DFT results

Q: What does r2SCAN give for UNi₄Si (#65)?
A: The mass density is 10.41 g/cm3, the decomposition energy (negative if stable) is -59 meV/atom, the cohesive energy Ec is 5.27 eV per atom and the electronic DOS g(EF) is 0.79 per eV per atom.

Q: What does PBEsol give for TaMo₃ (#123)?
A: The E_f is -0.12 eV per atom.

Task: estimate the PBE result for ZrTiW₂N₄ (#119) (on the lattice of ZrTiNb2N4).
Answer: N(E) within ~0.2 eV of EF 0.580 states/eV per atom

Q: What does r2SCAN give for Eu₃SiO₅ (#140)?
A: The average volume per atom is 13.8 Å3/atom.

Q: What does HSE06 give for Sr₂BiAlO₆ (#148)?
A: The theoretical band gap is 2.15 eV.

Task: estimate the PET-OMAD-S (machine-learned potential) result for YGa₂ (#191) (+3.6% biaxial strain in the (0001) plane).
Answer: lowest zone-center optical phonon frequency (negative if imaginary) 29.61 cm-1

Task: estimate the PBEsol result for Pb3CdS4 (R-3m) (remark: doubtful).
Answer: electron effective mass 0.24 m₀

Task: estimate the DD-r2SCANH with spin-orbit coupling result for defect chalcopyrite HgAl₂Te₄.
Answer: offset of the lowest direct gap above the band gap computed with DD-r²SCANH 0.04 eV

Task: estimate the PBE0 result for Li2Be(CO3)2 (C2).
Answer: theoretical band gap 7.58 eV

Q: What does PBE+D3 give for quartz (silica) (#152) (+1.5% biaxial strain in the (0001) plane)?
A: The average volume per atom is 12.4 Å3/atom.
When unstrained SiO2 (P3121) is measured, the volume is 12.58 Å³/atom (diffraction).

Task: estimate the PBEsol+DMFT at 600 K with a fixed double counting result for Ti₃Co₂Ni₄Sn₃ (#164) (double counting: fixed, kelvin: 600).
Answer: DMFT magnetic-ion character of the band-edge states (lesser of the two edge values, 0 if there is no gap or a broad band defines it) 0.0 %

Task: estimate the r2SCAN+rVV10 result for CsTaSe₃ (#186).
Answer: mass density 6.07 g/cm3, decomposition energy (negative if stable) 5 meV/atom and cohesive energy Ec 4.62 eV per atom